Simulation summary

* Cu16NbP15N32 (I-4), pH: 7: a Pourbaix diagram (r2SCAN, with tabulated energies of ions and oxides) driving force to decompose in water at pH 7 and 1.23 V 2.81 eV per atom, share of its atoms other than O and H that dissolve or leave as gas at pH 7 and 1.23 V 73 %, volume of the solids with oxygen that it turns into at pH 7 and 1.23 V, over its own 0.6
* corundum-type Nb2Mg4O9, pH: 7: a Pourbaix diagram (r2SCAN, with tabulated energies of ions and oxides) driving force to decompose in water at pH 7 and 1.23 V 0.14 eV per atom, share of its atoms other than O and H that dissolve or leave as gas at pH 7 and 1.23 V 67 %